First-principles data

a Pourbaix diagram (r2SCAN, with tabulated energies of ions and oxides) gives Ga1 O6 Y3 (Cmc21, no. 36) (pH: 7) a Gibbs free energy relative to the stable Pourbaix phases at 1.23 V and pH 7 of 0.12 eV per atom, a mole fraction of constituent elements other than O and H leached or evolved as gas at 1.23 V, pH 7 of 75 % and a volume ratio of oxygen-containing solid products to the parent phase at pH 7 and 1.23 V of 0.2.
r2SCAN gives Ag2 Au5 Zn3 (C2/c, no. 15) an Ag 4d PDOS per atom integrated over occupied states of 9.9, an Ag 4d-band center vs. EF (occupied states) of -4.64 eV, an Au 5d PDOS per atom integrated over occupied states of 9.8, an Au 5d-band center vs. EF (occupied states) of -4.69 eV, a Zn 3d PDOS per atom integrated over occupied states of 10 and a Zn 3d-band center vs. EF (occupied states) of -7.63 eV.